Calculated properties

| Formula | Functional | Mean atomic volume at T = 300 K (r²SCAN, lattice vibrations included) [Å³/atom] | experiment |
|---|---|---|---|
| cubic AlSb | r2SCAN+rVV10, at 300 K with vibrations | 29.36 | volume = 28.86 Å³/atom (diffraction) |